Simulation summary

Crystal & Symmetry & measured & Theory & Remark & Result \\
\hline
V4(BO4)(PO4) & F-43m & - & r2SCAN+U & - & largest atomic moment 2.04 μB; magnetisation 0.00 T; lead of parallel spins over the best other order -487 meV per magnetic atom \\
CoPd3 & Pnma & CoPd3 (alloy, Fm-3m): saturation moment per atom = 0.85 μB (magnetic induction); CoPd3 (phase not stated): ordered moment = 1.92 μB (for Co, neutron diffraction) & r2SCAN meta-GGA & - & largest atomic moment 2.34 μB; magnetisation 0.62 T; size of the spin polarisation at Fermi level 55 %; lead of parallel spins over the best other order 24 meV per magnetic atom \\
Y4Ge & I4/mmm & - & r2SCAN meta-GGA & - & largest atomic moment 0.22 μB; magnetisation 0.00 T; size of the spin polarisation at Fermi level 0.00 %; lead of parallel spins over the best other order -6.9 meV per magnetic atom \\
V3Te2Br4 & P-3m1 & - & r2SCAN+rVV10 & - & largest atomic moment 2.52 μB; magnetisation 0.00 T; size of the spin polarisation at Fermi level 0.00 %; lead of parallel spins over the best other order -27 meV per magnetic atom \\
Bi7Al8W(BO3)16 & C2 & - & r2SCAN meta-GGA & the magnetic order is undecided & largest atomic moment 1.17 μB; magnetisation 0.03 T; lead of parallel spins over the best other order 0.0 meV per magnetic atom \\
Cs2SrB3CN2 & C2 & - & r2SCAN+rVV10 & the magnetic order is undecided & largest atomic moment 0.06 μB; magnetisation 0.03 T; size of the spin polarisation at Fermi level 19 % \\
Zn3FeO4 & Cm & - & r2SCAN+U & - & largest atomic moment 3.26 μB; magnetisation 0.00 T; lead of parallel spins over the best other order -77 meV per magnetic atom \\
MnZr23N12 & Pmm2 & - & r2SCAN meta-GGA & - & largest atomic moment 3.46 μB; magnetisation 0.00 T; size of the spin polarisation at Fermi level 0.00 % \\
orthorhombic barium vanadium sulfide & Cmc21 & - & r2SCAN meta-GGA & the magnetic order is undecided & largest atomic moment 0.89 μB; magnetisation 0.00 T; lead of parallel spins over the best other order -1 meV per magnetic atom \\
RbUO3 & Pm-3m & ordered moment = 0.2 μB (for U, roughly, at a low temperature, by neutron diffraction, on a powder) & r2SCAN+U & - & largest atomic moment 0.94 μB; magnetisation 0.00 T; lead of parallel spins over the best other order -16 meV per magnetic atom \\
TiFeP & Pnma & - & r2SCAN meta-GGA & - & largest atomic moment 2.06 μB; magnetisation 0.00 T; size of the spin polarisation at Fermi level 0.00 %; lead of parallel spins over the best other order -53 meV per magnetic atom \\
CoPb & P4/nmm & - & r2SCAN meta-GGA & the magnetic order is undecided & largest atomic moment 1.95 μB; magnetisation 0.51 T; size of the spin polarisation at Fermi level 36 %; lead of parallel spins over the best other order 0.0 meV per magnetic atom \\
Co13Pt3 & R3m & - & r2SCAN meta-GGA & - & largest atomic moment 2.05 μB; magnetisation 1.59 T; size of the spin polarisation at Fermi level 60 %; lead of parallel spins over the best other order 61 meV per magnetic atom \\
TiMn3RuP4 & C2/m & - & r2SCAN+rVV10 & - & largest atomic moment 2.91 μB; magnetisation 0.00 T; size of the spin polarisation at Fermi level 0.00 %; lead of parallel spins over the best other order -73 meV per magnetic atom \\
Co3AuO6 & P2/m & - & HSE06 hybrid DFT & - & largest atomic moment 2.89 μB; magnetisation 0.00 T; lead of parallel spins over the best other order -141 meV per magnetic atom \\
Sr12Co6GeSi11O42 & P1 & - & r2SCAN+U & - & largest atomic moment 2.51 μB; magnetisation 0.00 T; lead of parallel spins over the best other order -3 meV per magnetic atom \\